PBEsol predicts that CdHgZn2S4 (space group Pm) (on the lattice of CdHgZn2Se4) has an average nearest-neighbor distance ⟨d_NN⟩ of 2.469 angstrom and an average of the 4 shortest interatomic distances from the S site of 2.546 angstrom. Experimentally, Bi2TeSe2 (R-3m) has a volume of 29.43 Å³/atom (diffraction). r²SCAN+rVV10 predicts that orthorhombic Bi2TeSe2 (space group Pnma, orthorhombic) has a V/N of 30.6 Å³/atom. r²SCAN+rVV10 gives monoclinic Tl2GeSe2S (space group C2/m, monoclinic) a convex hull distance ΔE_hull of 0.0 meV/atom, a cohesive energy of 3.34 eV per atom, a mass per unit volume of 6.58 g cm⁻³ and a SOC-corrected formation energy of -0.414 eV per atom. r2SCAN predicts that 8H-zinc sulphide (remark: signs depend on the cell's orientation) has a purely electronic Pockels coefficient r33 of -1.56 pm/V, a purely electronic Pockels coefficient r13 of 0.73 pm/V and a purely electronic Pockels coefficient r51 of 0.73 pm/V. r2SCAN predicts that orthorhombic LaAl2 (lanthanum dialuminide) (space group Imma, orthorhombic) has a La 5d projected DOS at the Fermi level (states/eV per La atom) of 1.10, a La 4f projected DOS at the Fermi level (states/eV per La atom) of 0.081 and an Al 3p projected DOS at the Fermi level (states/eV per Al atom) of 0.31. r²SCAN+U gives tetragonal Cs2NaMnF6 (space group I4/mmm, tetragonal) (at T = 300 K) a median mean free path of heat carriers of 18 nm, a v_median of heat-carrying phonons of 2.2 km s⁻¹ and a median phonon lifetime (heat-carrying modes) of 7.7 ps. r2SCAN predicts that cubic Ti2RhGa (space group F-43m, cubic) has a g(E_F) of 0.61 per eV per atom. MACE-MPA-0 (machine-learned potential) predicts that orthorhombic V2CrMoPt8 (space group Fmmm, orthorhombic) (remark: not the ground state) has a bulk modulus K of 256 GPa. r²SCAN+rVV10 gives hexagonal Ca6RuSb2 (space group P-62m, hexagonal) a main component V_zz of the EFG tensor at Ru of 7.92 ×10²¹ V/m², an asymmetry parameter of the electric field gradient at Ru of 0.00, a Ru quadrupolar coupling constant C_Q (absolute value) of 88.1 MHz, a Ru NQR frequency ν_NQR (highest line) of 26.4 MHz, a main component V_zz of the EFG tensor at Sb of -2.80 ×10²¹ V/m² and an asymmetry parameter of the electric field gradient at Sb of 0.00. PBEsol predicts that Sr2Zn3Ga4Pb (space group P-4m2) (+1.6% uniaxial strain along [110]) has a V/N of 21.7 Å³/atom. r2SCAN gives orthorhombic AgCrGeSe3 (space group Cmcm, orthorhombic) a Bader partial charge averaged over Ag sites of 0.26 e, a Bader partial charge averaged over Cr sites of 1.27 e, a Bader partial charge averaged over Ge sites of 0.68 e and a Bader partial charge averaged over Se sites of -0.74 e. r2SCAN gives orthorhombic Pd3Pt3B2 (space group Cmcm, orthorhombic) an average Bader volume of Pd of 14.6 Å^3, an average Bader volume of Pt of 17.0 Å^3 and an average Bader volume of B of 6.0 Å^3.